First-principles data

[r2SCAN meta-GGA] LaY₉Si₈ [P2₁]: electrons per atom (filled shells, Si 3p) = 3.1, band centre from the Fermi level (filled shells, Si 3p) = -2.43 eV
[HSE06 hybrid DFT] ordered CdSe₀.₈Te₀.₂ [R3m], +1% isotropic strain within the (112̄0) plane: computed band gap = 0.8 eV; vs experiment: CdSe0.8Te0.2 (alloy, P63mc): band gap = 1.56 eV (film, optical absorption)
[r2SCAN0] La₂Zr₂O₇ [Fd3̄m]: elastic constant C33 = 298 GPa, elastic constant C44 = 100 GPa, elastic constant C66 = 100 GPa
[r2SCAN+rVV10] melt-quenched amorphous Al₀.₆₅Si₀.₁₃Hf₀.₁₂Sr₀.₁O₁.₅₇₅ (remark: a learned potential made the glass): electronic dielectric constant = 2.89, static dielectric constant = 9.88
[r2SCAN+rVV10 shifted to the HSE06 gap] C₁₁H₁₆BrClNOPt [P1̄]: onset of direct absorption at 1 per μm = 3.70 eV, computed onset above band gap = 0.16 eV, onset of direct absorption at 10 per μm = 4.28 eV, direct absorption at 589 nm = 0.00 per μm, efficiency of an ideal solar cell 0.5 μm thick by direct absorption = 0.7 %
[HSE06 hybrid DFT] Zr₂Ag₂Tl₃Sn [Fmmm]: volume = 22 Å³/atom
[r2SCAN meta-GGA] Ba₅Pt₂Sn [I4/mcm]: net moment = 0.0 μB/atom
[r2SCAN+rVV10] monoclinic CuAl (001) covered by fcc Au (100): work of separation = 3.18 J/m², shortest distance across = 2.54 Å, contact potential = 1.13 eV